Pt3InAs5 in Pca21 / r2SCAN+rVV10 / E_f: -0.49 eV/atom
Zr3Al2 in P4_2/mnm / r²SCAN / median phonon energy weighted by contribution to the resistivity at 77 K: 11 meV
La6In2C in Fm-3m / r²SCAN / G-modulus: 26.4 GPa / Young's modulus (Y): 65.2 GPa / Poisson ratio: 0.23 / theoretical density: 6.48 g/cm³ / bulk modulus under hydrostatic loading: 40.6 GPa / universal anisotropic index: 0.02
Gd3SiI3 in I4_132 / r2SCAN+rVV10 / incompressibility: 37 GPa
CeFeI6 in P-31m / r2SCAN+U+rVV10 / Fe–I nearest-neighbor distance: 2.86 Å / Ce–I nearest-neighbor distance: 3.01 Å
Be2ZnSSe2 in Cmc2_1 / PBE0 / lowest Γ-point phonon frequency excluding acoustic modes (imaginary reported as negative): 84.48 1/cm
RbTlO2 in R-3m, conduction electrons / HSE06 + spin-orbit coupling / S (300 K, doping 1e+18 cm⁻³): -342 μV K⁻¹ / S (300 K, doping 1e+19 cm⁻³): -159 μV K⁻¹ / S (300 K, doping 1e+20 cm⁻³): -44 μV K⁻¹
AgBiF4 in P4/mmm, S on F's site / HSE06 / (+1/0) defect level below the bottom of the conduction band: 2.96 eV / (0/-1) defect level above the top of the valence band: 1.64 eV / (0/-1) defect level below the bottom of the conduction band: 2.17 eV
Y6Al2CO in Fm-3m / r²SCAN / Y–C nearest-neighbor distance: 2.39 Å / Y–O nearest-neighbor distance: 2.41 Å / Y–Al nearest-neighbor distance: 3.39 Å
Mn2C in Pnnm / r²SCAN / average self-force constant of Mn: 213 N/m / average self-force constant of C: 230 N/m
Mg2Al2Se3Te2 in P-3m1 / r2SCAN+D4 / E_f: -1.05 eV/atom
YSc7 in Immm / r²SCAN / D(EF): 0.90 per eV per atom
Fm-3m Cu(111) on Fm-3m K2S(111) / r2SCAN+rVV10 (remark: this method failed a lab check: work of separation) / work of separation W_sep: 0.401 J/m2
Ti3Mo2C3N2 in R-3m / r²SCAN / mean atomic volume: 9.9 Å³ per atom
Ti4GeC2As in P-6m2 / r²SCAN / volume-specific absorption cross-section σ_abs/V of a small sphere in H₂O (400–700 nm): 13 μm²/μm³ / volume-specific absorption cross-section σ_abs/V of a small sphere in H₂O (700–1350 nm): 5.1 μm²/μm³
SiAs2Se5 in C2/m / r²SCAN / theoretical density: 4.41 g/cm³ / E_hull (compound itself excluded from the hull): 39 meV per atom / crystal binding energy relative to isolated atoms: 3.13 eV/atom
a-Ge0.6Si0.4O2/GaN stack / r2SCAN with hybrid band edges (remark: a learned potential made the glass; this method failed a lab check: barrier for electrons) / conduction band offset (Ge0.6Si0.4O2 relative to GaN): 1.755 eV
C14H16CdN2O6S in C2/c / r2SCAN+rVV10 / electron occupation of the 2p subshell per nitrogen atom: 3.7 / centroid of the occupied N 2p PDOS (E_VBM = 0): -4.23 eV / electron occupation of the 1s subshell per hydrogen atom: 0.6 / centroid of the occupied H 1s PDOS (E_VBM = 0): -5.57 eV / electron occupation of the 4d subshell per cadmium atom: 10 / centroid of the occupied Cd 4d PDOS (E_VBM = 0): -6.48 eV
TiCrC2 in P6_3/mmc / GGA-PBEsol / G-modulus: 200 GPa / Young's modulus (Y): 494 GPa
famatinite-type In0.25Ga0.75P in I-42m, Cd_{In} center, sublattice concentration 1/4 / HSE06 (remark: doubtful: it includes the strain energy of another functional's geometry) / ΔE_sub: 1.46 eV
CaRu2O6 in P-31m / r²SCAN / energy above the convex hull: 0.0 meV per atom / crystal binding energy relative to isolated atoms: 5.18 eV/atom / theoretical density: 4.93 g/cm³
Ba3SnBr2 in Immm / r2SCAN+rVV10 / electron occupation of the 4p subshell per bromine atom: 5.8 / band center ε_4p − EF of occupied Br states: -5.53 eV
Nb3CrC4 in Pm-3m / HSE06 / lowest Γ-point phonon frequency excluding acoustic modes (imaginary reported as negative): 204.6 1/cm
baddeleyite (ZrO2) / r²SCAN / hole Fröhlich polaron binding energy: 297 meV / electron polaron binding energy (Fröhlich model): 248 meV
ilmenite FeTiO3 in R-3 / revPBE / m_spin(Fe): 3.36 Bohr magnetons [expt.: ordered moment 4 μB (ilmenite, for Fe)]
LiNi3B2 in P6_222 / r²SCAN / total magnetic moment per atom: 0.00 μB per atom
tetragonal zircon BiVO4 in I41/amd / Boltzmann equation in r2SCAN / r2SCAN BTE coherent share of κ_lat at 300 K: 23.24 % / κph anisotropy ratio (max/min, 300 K, r2SCAN-BTE): 1.58 / minimum over directions of the lattice thermal conductivity κl at 300 K from r2SCAN Boltzmann transport: 1.59 W/(m K) / mean ratio of phonon line width to phonon frequency at 300 K (DFT-BTE, r2SCAN): 6.66 % / average lattice thermal conductivity at 300 K from the Boltzmann transport equation with r2SCAN: 1.89 W/(m K) / average lattice thermal conductivity at 300 K for a grain size of 20 nm (r2SCAN): 1.42 W/(m K) [expt.: BiVO4 (C2/c): thermal conductivity 1.74 W/(m K) (polycrystal, 96% dense, 295 K, laser flash diffusivity with DSC heat capacity)]
LiEuYSe3 in C2/m / r²SCAN / maximum sphere-projected spin moment: 6.84 Bohr magnetons
TiRh in P4/mmm, (001) in-plane biaxial strain of +2% / GGA-PBEsol / mean atomic volume: 14.5 Å³ per atom [expt.: unstrained TiRh (P4/mmm): volume 14.60 Å³/atom (diffraction)]
Ta3IrAl2(21-30) slab in P6/mmm / r²SCAN / surface energy γ: 2.44 J/m2
Dy4UC4 in C2/m / r²SCAN / theoretical density: 9.59 g/cm³ / E_hull (compound itself excluded from the hull): 11 meV per atom / total density of states (TDOS) at EF: 0.37 per eV per atom
glassy germanium-tellurium-selenium (8 at.% Ge, 42 at.% Te and 50 at.% Se) / r2SCAN+rVV10 (remark: a learned potential made the glass) / phonon heat capacity Cv(100 K) in the harmonic approximation: 0.195 J/g·K / phonon heat capacity Cv(150 K) in the harmonic approximation: 0.221 J/g·K / phonon heat capacity Cv(200 K) in the harmonic approximation: 0.233 J/g·K / phonon heat capacity Cv(250 K) in the harmonic approximation: 0.240 J/g·K / phonon heat capacity Cv(300 K) in the harmonic approximation: 0.243 J/g·K / phonon heat capacity Cv(400 K) in the harmonic approximation: 0.247 J/g·K